DFT results

Crystal; Space group; System; Theory; Volume per atom [A^3/atom]; experiment
Sr₂GeSe₂S₂; Ama2; -; r2SCAN+rVV10; 27; -
PbVO₅SeF; Pbca; -; DFT-PBEsol; 14; volume 14.46 Å³/atom (293 K, diffraction)
CsS2O4; P21/c; -; DFT-r2SCAN; 20; -
Cs3HTe; Pm-3m; -; r2SCAN+rVV10; 39; -
ordered CuS₀.₈Te₀.₂; R3m; -; DFT-HSE06; 19; -
intermetallic Ti₃Bi; Cmcm; -; DFT-r2SCAN; 19; -
titanium platinum ruthenium silicide Ti₂PtRuSi₂; Pmn2₁; -; DFT-r2SCAN; 15; -
CaPt2InSi; P4/nmm; -; DFT-r2SCAN; 19; -
rubidium cerium titanium sulfide Rb₃Ce₃TiS₈; R3̄m; -; r2SCAN+rVV10; 29; -
intermetallic TaV₃Cu₂; Pm; -; DFT-r2SCAN; 14; -
yttrium nickel platinum oxide Y₂NiPtO₆; P2₁/c; -; r2SCAN+U; 11; -
cubic Laves phase Ir₂Ca; -; -; DFT-r2SCAN; 18; -
TcO₅S; C2/c; -; DFT-r2SCAN; 12; -
ordered Ta₂Ge₀.₅Si₀.₅; P4/mcc; -; DFT-r2SCAN; 16; -
intermetallic MgTiPd₂Ga₂; P3̄m1; -; DFT-r2SCAN; 16; -
potassium niobium oxide KNb₄O₆; P4/mmm; -; DFT-r2SCAN; 13; volume 12.86 Å³/atom (diffraction)
strontium lead titanium oxide SrPbTi₂O₆; Pmm2; -; MACE-MPA-0 (machine-learned potential); 13; -
Zr2WOs3; R-3m; -; DFT-r2SCAN; 17; -
ScSH; P6̄m2; -; DFT-PBEsol; 12; -
lead mercury sulfide Pb₄HgS₅; R3̄m; -; DFT-r2SCAN; 25; -
tantalum cobalt boride TaCo₂B; P2₁/c; -; MACE-MPA-0 (machine-learned potential); 11; -
titanium fluoride TiF; R3̄m; (0001) in-plane biaxial strain of +1%; r2SCAN+D3(BJ); 13; -
BaPdAuBi2; P21/m; -; r2SCAN+rVV10; 27; -
magnesium aluminum oxide MgAl₆O₁₀; Cm; -; DFT-r2SCAN; 9; -